| formula | space group | case | theory | remark | result | lab value |
|---|---|---|---|---|---|---|
| sodium strontium gold sulfide NaSr<sub>4</sub>AuS<sub>4</sub> | Cmcm | - | hybrid DFT (HSE06) | - | calculated bandgap 0.00 eV | - |
| Hf10Ga6N | P-31m | - | DFT (r2SCAN) | - | electric field gradient (EFG) V<sub>zz</sub> at gallium nuclei 6.08 ×10²¹ V/m²; electric field gradient asymmetry η at the gallium nucleus 0.06; abs(C<sub>Q</sub>) for Ga 25.1 MHz; highest-frequency Ga NQR line 12.6 MHz; electric field gradient (EFG) V<sub>zz</sub> at nitrogen nuclei 0.20 ×10²¹ V/m²; electric field gradient asymmetry η at the nitrogen nucleus 0.00 | - |
| Sc2Co2Sn | Cmmm | - | DFT (r2SCAN) | - | d ln M/d ln V 1.20; bulk modulus 95.8 GPa | - |
| La-Ni-Rh compound La<sub>2</sub>NiRh<sub>3</sub> | R-3m | - | DFT (r2SCAN) | - | density of states at the Fermi energy 0.52 per eV per atom | - |
| Ni-Rh-Pt compound Ni<sub>3</sub>RhPt<sub>2</sub> | P4/mmm | - | DFT (r2SCAN) | - | (ρλ)_max (worst transport axis) 9.82 ×10⁻¹⁶ Ω m²; spin polarisation of the current 24 % | - |
| Mg-Ti-Pd compound Mg<sub>2</sub>TiPd<sub>3</sub> | P4/mmm | - | DFT (r2SCAN) | - | lightness in the CIE L*a*b* color space 80; a* (CIELAB colour) -3; CIELAB b* 10; chroma in the CIE L*a*b* colour space 10 | - |
| Sc2SeS2 | Fddd | - | hybrid DFT (HSE06) | - | calculated smallest valence-to-conduction band separation at the same k-point 1.53 eV | - |
| V-Ir-Pt compound VIr<sub>2</sub>Pt | Ama2 | - | DFT (r2SCAN) | - | magnetic moment 0.00 μ_B/atom | - |
| KSrVCl6 | P-31c | - | r2SCAN+U+rVV10 | - | electron effective mass m<sub>n</sub>* (density of states) 4.3 m_0; conduction band effective density of states N<sub>c</sub> at 300 K 2.2e+20 cm^-3; energy offset of the next same-spin conduction band 0.00 eV; energy of the opposite-spin conduction band minimum above the CBM 1.22 eV; valence-band hole effective mass 20 m_0; valence-band density-of-states effective mass 11 m_0 | - |
| Ta2NbMn3Co3Ga3 | Imm2 | - | DFT (r2SCAN) | - | compression modulus 230 GPa | - |
| Sc-Hf-Zn compound Sc<sub>4</sub>HfZn<sub>5</sub> | P4/mmm | - | DFT (r2SCAN) | - | C11 123 GPa; C12 74.0 GPa; C13 71.4 GPa; C33 126 GPa; C44 78.7 GPa; C66 77.5 GPa | - |
| MgCN2 | R-3m | - | HSE06+BSE | - | binding energy of the lowest zero-momentum exciton 2.008 eV; refractive index at 589 nm including excitonic effects 1.934 | - |
| sodium bismuth titanium oxide NaBiTi<sub>2</sub>O<sub>6</sub> | C2/m | - | LAK | doubtful: it includes the strain energy of another functional's geometry | E − E(C2/c) 16.13 meV per atom | - |
| scandium indium oxide Sc<sub>4</sub>In<sub>2</sub>O<sub>9</sub> | P-3c1 | - | DFT (r2SCAN) | - | distance to the convex hull 45 meV per atom; cohesion energy 6.24 eV/atom; density 5.08 g/cm3 | - |
| CaWO4 | I41/a | - | DFT (r2SCAN) | - | C11 153 GPa; C12 66.9 GPa; C13 48.3 GPa; C33 135 GPa; C44 34.0 GPa; C66 42.2 GPa | C11 = 141 GPa (scheelite, single crystal, 298 K), C12 = 65.2 GPa (1.5 K, ultrasound velocities), C13 = 41 GPa (scheelite, single crystal, 298 K), C33 = 128 GPa (single crystal, 293 K), C44 = 34 GPa (single crystal, 293 K), C66 = 44.9 GPa (single crystal, 293 K) |
| lutetium aluminum oxide LuAl<sub>3</sub>O<sub>6</sub> | R3 | - | r2SCAN+D3(BJ)-ATM | - | average electron effective mass 0.42 m_0 | - |
| Ba3Ir2H12 | P-3m1 | electrons | r2SCAN + SOC | - | S at carrier concentration 1e+18 cm⁻³ and T = 600 K -724 μV/K; S at carrier concentration 1e+19 cm⁻³ and T = 600 K -526 μV/K; S at carrier concentration 1e+20 cm⁻³ and T = 600 K -329 μV/K; S at carrier concentration 1e+21 cm⁻³ and T = 600 K -134 μV/K | - |
| Sr2AuAl7 | P4mm | (001) surface, ending in half a plane of Sr over Al | DFT (r2SCAN) | - | work function φ 2.60 eV | - |
| Ta<sub>2</sub>O<sub>5</sub>-La<sub>2</sub>O<sub>3</sub>-TiO<sub>2</sub> glass (molar ratio 45.8:20.8:33.3) | - | - | r2SCAN+rVV10 | a learned potential made the glass | density 6.888 g/cm3; Young's modulus E 92.552 GPa; average cation coordination number 6.262; average bond length d<sub>avg</sub> 2.143 Å; ΔE<sub>form</sub> -3.292 eV/atom | - |
| gamma′-V<sub>2</sub>O<sub>5</sub> | Pnma | - | DFT (r2SCAN) | - | phonon cutoff frequency 1084 1/cm; centroid of the phonon DOS 413 1/cm; θ<sub>D</sub> (from mean phonon frequency) 792 K; widest gap in the phonon density of states 104 1/cm; zero-point energy correction 76.8 meV per atom; c<sub>V</sub>(298 K) 0.688 J/g·K | - |
| calcium ruthenium boride CaRu<sub>2</sub>B<sub>2</sub> | I4/mmm | - | DFT (r2SCAN) | - | compression modulus 106 GPa | - |
| bixbyite Y<sub>2</sub>O<sub>3</sub> | - | Sr-for-Y substitution, crystallographic site 8a located at 0, 0, 0 | hybrid DFT (HSE06) | further charges may be stable | (1+/0) charge transition level above the VBM 0.17 eV; (1+/0) charge transition level below the CBM 5.48 eV; (0/1-) charge transition level above the VBM 0.65 eV; (0/1-) charge transition level below the CBM 5.00 eV | - |
| gallium niobium oxide GaNbO<sub>4</sub> | P2/c | - | DFT (r2SCAN) | - | phonon cutoff frequency 851 1/cm; highest zone-centre LO frequency 833 1/cm; centroid of the phonon DOS 387 1/cm; θ<sub>D</sub> (from mean phonon frequency) 743 K; widest gap in the phonon density of states 0 1/cm; zero-point energy correction 72.0 meV per atom | - |
| yttrium nickel rhodium germanide YNiRhGe<sub>2</sub> | P4/nmm | - | DFT (r2SCAN) | - | number of 4s electrons per germanium atom in filled states 1.4; barycentre of the filled part of the Ge 4s band referenced to the Fermi energy -9.34 eV; number of 4p electrons per germanium atom in filled states 2.9; barycentre of the filled part of the Ge 4p band referenced to the Fermi energy -3.72 eV | - |
| P<sub>2</sub>Te<sub>3</sub>O<sub>11</sub> | P2<sub>1</sub>/c | - | hybrid DFT (HSE06) | - | ion-clamped dielectric constant 3.60; refraction index 1.90; double refraction 0.111; electronic zero-frequency reflectivity R(0) 0.096; optical polarizability 25.0 Å³ per formula unit | - |
| palladium copper germanide PdCu<sub>6</sub>Ge<sub>2</sub> | Immm | - | DFT (r2SCAN) | - | V/N 13.2 Å3/atom | - |
| cesium thorium tungsten oxide Cs<sub>2</sub>ThW<sub>3</sub>O<sub>12</sub> | R-3m | - | DFT (r2SCAN) | - | m<sub>e</sub>* (∥ ab) 0.80 m_0 | - |
| ytterbium gallium selenide YbGa<sub>2</sub>Se<sub>4</sub> | Cccm | - | r2SCAN+rVV10 | - | number of 5d electrons per ytterbium atom in filled states 1.4; barycentre of the filled part of the Yb 4f band referenced to the Fermi energy -0.06 eV; number of 4s electrons per gallium atom in filled states 1.0; barycentre of the filled part of the Ga 4s band referenced to the Fermi energy -8.54 eV; number of 4p electrons per gallium atom in filled states 1.7 | - |
| AgHS | Pmc2<sub>1</sub> | - | DFT-PBEsol | - | average electron effective mass 0.33 m_0 | - |
| barium calcium technetium oxide Ba<sub>3</sub>CaTc<sub>2</sub>O<sub>9</sub> | P-3m1 | - | DFT (r2SCAN) | - | valence-band separation E<sub>v1</sub> − E<sub>v2</sub> within the VBM spin channel 0.00 eV | - |
| VOHCl | R3m | - | r2SCAN+U+rVV10 | - | avg. Bader vol. (V) 10.8 Å³; avg. Bader vol. (O) 15.1 Å³; avg. Bader vol. (H) 2.3 Å³; avg. Bader vol. (Cl) 24.0 Å³ | - |
| In3PS3 | Pmn21 | at 300 K | r2SCAN+rVV10 | - | lattice thermal conductivity 3.4 W/(m K); isotopically pure lattice thermal conductivity 3.4 W/(m K); lattice thermal conductivity at a grain size of 100 nm 2.4 W/(m K); thermal diffusivity α (lattice only) 2.3 mm²/s; isochoric volumetric heat capacity 1.44 MJ/(m³ K); anharmonic phonon linewidth as a percentage of phonon frequency (weighted by heat capacity) 1.8 | - |